First-principles data

At the DFT-r2SCAN level, the barium yttrium vanadium oxide Ba$_{2}$YVO$_{6}$ [No. 225] shows a formation enthalpy of -3.20 eV per atom. At the r2SCAN+rVV10 level, CoO(OH) [Pmn21] (no spin) shows a formation enthalpy of -1.29 eV per atom. According to DFT-r2SCAN, B1 C2 Sc2 [No. 139] has a formation enthalpy of -0.77 eV per atom. At the DFT-HSE06 level, Bi3 In1 O5 Te1 [No. 7] shows a theoretical minimum vertical gap between the valence and conduction bands of 1.72 eV. According to DFT-r2SCAN, C3 Cd1 Hf1 N6 [No. 188] has a formation enthalpy of -0.36 eV per atom. At the DFT-r2SCAN level, the potassium thallium fluoride KTlF$_{2}$ [No. 225] shows a theoretical band-gap energy of 5.04 eV. At the DFT-r2SCAN level, MnCoAs [Pnma] shows a r.m.s. velocity on the Fermi surface of 1.89 10⁵ m/s and a difference in squared plasma frequency (majority spin minus minority spin) of 0.2 eV². According to DFT-r2SCAN, rock-salt ZrC [No. 225] ((001) in-plane biaxial strain of -1.5%) has a softest optical mode frequency at q = 0 (negative if unstable) of 377.0 cm-1, a phonon-limited basal-plane resistivity at 300 K of 15.80 μΩ·cm, a phonon-limited electrical resistivity ρ$_{c}$ at 300 K of 18.23 μΩ·cm, an electron-phonon mass enhancement parameter λ of 0.188 and a mean free path l$_{e}$ of conduction electrons at 300 K of 22.93 nm. When unstrained ZrC (Fm-3m) is measured, the resistivity is 63.4 μΩ cm (293 K). When unstrained ZrC (cubic (A1), Fm-3m) is measured, the resistivity is 42 μΩ cm. At the MACE-MPA-0 (machine-learned potential) level, NaNCO [R3m] (-0.75% biaxial strain in the (0001) plane) shows an average volume per atom of 14.9 Å3/atom. When unstrained NaNCO (R3m) is measured, the volume is 13.93 Å³/atom (diffraction). At the DFT-r2SCAN level, the thulium uranium oxide Tm$_{6}$UO$_{12}$ [No. 148] shows a mass per unit volume of 9.44 g/cm3 and a formation energy with respect to competing phases of -15 meV/atom. At the DFT-r2SCAN level, high-pressure cubic PdF$_{2}$ shows a mass per unit volume of 6.33 g/cm3, a formation energy with respect to competing phases of -113 meV/atom and an E$_{coh}$ of 3.37 eV per atom. In the lab, PdF2 (phase not stated) shows a cohesive energy of 3.46 eV per atom (heats of formation). In the lab, PdF2 (tetragonal, P42/mnm) shows a density of 5.8 g/cm³. At the r2SCAN+U level, MnGeO3 [Pmma] shows a mass per unit volume of 5.67 g/cm3 and a formation energy with respect to competing phases of 67 meV/atom. Experimentally, MnGeO3 (orthopyroxene (enstatite type), Pbca) has a density of 4.777 g/cm³ (X-ray lattice constants). At the DFT-HSE06 level, the yttrium gold oxide YAuO$_{2}$ [No. 194] shows a theoretical minimum direct band gap of 3.650 eV. At the DFT-r2SCAN level, Cs2Te3 [Cmc21] shows an ion-clamped dielectric constant of 7.49. According to WC, C15 HfW2 [Fd-3m] has a near-Fermi-level density of states (DOS, window half-width ≈ 0.2 eV) of 0.417 states/eV per atom. According to r2SCAN+rVV10, the thallium tin fluoride TlSnF$_{3}$ [No. 129] has a frequency of the lowest Γ-point optical mode of 21 cm-1 and a highest Γ-point phonon frequency including LO–TO splitting of 434 cm-1. At the DFT-PBEsol level, the calcium tin arsenide CaSnAs [No. 129] shows a net magnetic moment μ of 0.00 Bohr magnetons per atom. According to DFT-HSE06, the lithium manganese selenide Li$_{2}$Mn$_{4}$Se$_{5}$ [No. 82] has a theoretical minimum vertical gap between the valence and conduction bands of 3.26 eV. At the VASP (PBEsol) level, GeSi:Ga (46% Si, N_Ga = 10^19.6 cm⁻³, T$_{growth}$ = 750 °C) (remark: an upper limit) shows a log10 of the compensating charge concentration in cm⁻³ of 12. At the DFT (LDA) level, L10 AgPd [P4/mmm] shows a near-Fermi-level density of states (DOS, window half-width ≈ 0.4 eV) of 0.516 states/eV per atom and a mixing enthalpy (reference states: Ag and Pd, both in space group Fm-3m) of -26.24 meV/atom. At the non-SCC DFTB (tight binding) level, B1 N1 [No. 216] ((001) in-plane biaxial strain of +0.5%) shows an average volume per atom of 6.4 Å3/atom. Measurements on unstrained B1 N1 (F-43m) find a volume of 5.91 Å³/atom (diffraction). At the PBE+D3 level, CaF2 [Fm-3m] (+2% biaxial strain in the (111) plane, other dimensions held) shows a hole effective mass m$_{h}$* harmonically averaged over directions of 2.097 m_e, a strain-induced change in total energy of 5.774 meV/atom and a mean in-plane normal stress in the tension-positive convention of 3.142 GPa. According to r2SCAN+rVV10, Y5Th3Rh8 [Pm-3m] has a formation enthalpy of -0.82 eV per atom. At the DFT-PBEsol level, the yttrium scandium aluminum nitride YScAlN$_{3}$ [No. 156] shows an elastic stiffness coefficient c$_{33}$ of 428.4 GPa, an elastic stiffness coefficient c$_{44}$ of 124.4 GPa, a ν (Hill average) of 0.249, a polycrystalline P-wave velocity of 8.560 km s⁻¹, a transverse wave speed c$_{T}$ in a polycrystalline solid of 4.951 km s⁻¹ and a Debye temperature from elastic wave velocities of 730.5 K. At the DFT-PBEsol level, Ga2 N1 P1 [No. 156] shows an average volume per atom of 15.5 Å3/atom. At the PBE0 level, the cesium zirconium fluoride Cs$_{2}$ZrF$_{6}$ [No. 164] shows a theoretical minimum vertical gap between the valence and conduction bands of 10.06 eV and a mass per unit volume of 4.23 g/cm3. At the a study of an altermagnet's splitting in HSE06 (with r2SCAN+U's k-mesh correction) level, CaCoF5 [C2/c] (remark: from a coarse k-mesh) shows a HSE06-calculated average altermagnetic (AM) splitting of opposite-spin bands of 0.024 eV. At the r2SCAN+rVV10 level, Ba5SnSbI3 [Cm] shows an average volume per atom of 44.8 Å3/atom. At the DFT-PBE level, Li$_{3}$EuAg$_{2}$ intermetallic [No. 191] shows a mass per unit volume of 5.06 g/cm3, a formation energy with respect to competing phases of 9 meV/atom, an E$_{coh}$ of 2.18 eV per atom and a total DOS at the Fermi energy of 0.56 per eV per atom. According to GW (G0W0@PBE), AlSb [F-43m] (+1.5% uniaxial strain along [110]) has a theoretical band-gap energy of 1.58 eV. Measurements on unstrained AlSb (F-43m) find a band gap of 1.6 eV. According to SCAN, antifluorite Na$_{2}$Te (under uniaxial strain of +0.8% in the [110] direction) has a strain-induced change in total energy of 0.295 meV/atom and an axial stress under uniaxial loading (tensile positive) of 0.325 GPa. According to G0W0 with spin-orbit coupling, the sodium mercury tin sulfide Na$_{2}$HgSnS$_{4}$ [No. 82] has a theoretical band-gap energy of 3.03 eV.